According to PBEsol+U, ZnSiN$_{2}$ (zinc silicon nitride) (P3m1, No. 156) (+2% isotropic strain within the (0001) plane) has a hole mass (harmonic mean over directions) of 0.688 m_e, an energy relative to the unstrained cell of 9.996 meV/atom and a mean in-plane stress, positive in tension of 8.031 GPa.
According to HSE, hafnium vanadium nitride (HfVN$_{2}$) (R3m, No. 160) (remark: doubtful: differences from other cells or methods may come from unequal k-meshes, smearings or other settings) has a largest spin moment on one atom of 1.311 μB.
At the r²SCAN+U+rVV10 level, PbVO3 (P4mm) shows a volume of 13.2 Å³ per atom. Measurements on PbVO3 (P4mm) find a volume of 13.49 Å³/atom (293 K, diffraction).
At the GGA-PBE level, Li3Si (Cmmm) shows a formation energy of -0.21 eV per atom.
At the r²SCAN level, NaNbO3 (Pnma) shows a lowest optical vibration of -72 cm⁻¹.
At the r²SCAN+rVV10 level, In2SnTe4 (I422) shows a formation energy of -0.30 eV per atom.
At the GGA-PBEsol level, potassium cadmium arsenide (K$_{4}$CdAs$_{2}$) (R$\bar{3}$m, No. 166) shows a formation energy of -0.40 eV per atom.
At the r²SCAN level, chalcopyrite CaGeN$_{2}$ shows a hydrostatic piezoelectric coefficient of 0.0 pC/N, a largest piezoelectric shear coefficient of 229.1 pC/N and a largest coupling of a shear thickness vibration of 40.9 %.
At the r²SCAN+rVV10 level, LiGaH$_{4}$ (lithium gallium hydride) (I$\bar{4}$, No. 82) shows a density of 1.68 g/cm³ and a cohesive energy of 2.46 eV/atom.
At the PBE0@PBE level, hexagonal diamond (carbon) shows a calculated smallest direct gap of 6.970 eV. As measured, C (diamond, Fd-3m) has a smallest direct gap of 7.3 eV (Γ25'v to Γ15c).
At the GGA-PBE level, Ni$_{2}$Si (dinickel silicide) (I4/mmm, No. 139) shows a calculated band gap of 0.00 eV. Experimentally, Ni2Si (Pnma) has a band gap of 0 eV (metallic, no gap).
At the r²SCAN+U fit to orders level, perovskite potassium cobalt fluoride shows a magnon bandwidth by the fit to orders of 33 meV, a Curie-Weiss temperature by the fit to orders of -207 K, a magnon speed by the fit to orders of 11.8 km/s and a mean-field Néel temperature by the fit to orders of 193 K. When it is measured, the Curie-Weiss temperature is -125 K.